Simulation summary

NaReSiO6 (C2/c) | DFT (r2SCAN) | volume: 14.7 Å³ per atom
Na3Cd2AuO6 (C2/m, No. 12) | DFT (r2SCAN) | volume: 12.5 Å³ per atom
In3Ga2BN6 (P3m1, No. 156) | DFT (r2SCAN) | volume: 12.6 Å³ per atom
Ca2AlNbO6 (Fm-3m, No. 225) | r²SCAN+rVV10 | volume: 11.2 Å³ per atom
InSc3N4 (R3m, No. 160) | SevenNet-l3i5 (machine-learned potential) | volume: 15.0 Å³ per atom
Rb2CuAuCl6 (I4/mmm, No. 139) | hybrid DFT (HSE06) | volume: 28.9 Å³ per atom
chalcopyrite cadmium silicon arsenide, uniaxial strain ε = -2% along [001] | DFT (r2SCAN) | volume: 23.8 Å³ per atom
C12H16Cl2AuN4O2 (P-1, No. 2), (001) biaxial strain, ε = -0.8% | r²SCAN+D3(BJ) | volume: 9.9 Å³ per atom
Ga3AlNSb2As (Pm) | SOGGA11 | volume: 21.7 Å³ per atom
SrRh2B2N (I4/mmm, No. 139) | HSEsol | volume: 12.1 Å³ per atom
Cs3TlMn2Cl8 (P-3m1, No. 164) | r²SCAN+U+rVV10 | volume: 34.1 Å³ per atom
C4H8N4O2 (P-1, No. 2) | r²SCAN+rVV10 | volume: 8.5 Å³ per atom [lab value: volume 8.91 Å³/atom (100 K, diffraction)]